Computed values

crystal & space group & case & functional & remark & result & measured \\
\hline
Ni$_6$GaAs(112) surface & P4/mmm & - & r2SCAN meta-GGA & - & surface energy 1.7 J/m2 & - \\
bixbyite Sc$_2$O$_3$ & - & - & DFT (PBE) & - & bulk modulus 167 GPa & bulk modulus = 189 GPa (powder, equation of state) \\
SrY$_2$Ge$_2$ & P4/mbm & - & r2SCAN meta-GGA & - & reflectance (450 nm) 50 %; reflectance (550 nm) 44 %; reflectance (633 nm) 45 %; reflectance (650 nm) 45 % & - \\
TlF & - & (010) film, about 9 Å thick, with K for the outermost Tl & GW (G0W0@r2SCAN) & doubtful & calculated band gap 6.3 eV & - \\
Y3Mg9Ag2 & Immm & - & r2SCAN meta-GGA & - & states at the Fermi level 0.65 per eV per atom & - \\
Sr$_2$Zn$_3$O$_5$ & Immm & - & PET-OMat-S (machine-learned potential) & - & lowest optical phonon at the zone centre (negative if imaginary) 60.23 cm⁻¹ & - \\
K$_2$Tl$_3$GaBr$_6$ & C2/m & - & r2SCAN+rVV10 & - & band centre from the valence band top (filled shells, Ga 4s) -3.08 eV; electrons per atom (filled shells, Ga 4p) 0.9; electrons per atom (filled shells, Br 4p) 5.5; band centre from the valence band top (filled shells, Br 4p) -2.07 eV & - \\
Gd2AgZn & P4/mmm & +2% biaxial strain in the (001) plane, other dimensions held & DFT (PBEsol) & - & net magnetic moment 3.6 μB/atom & - \\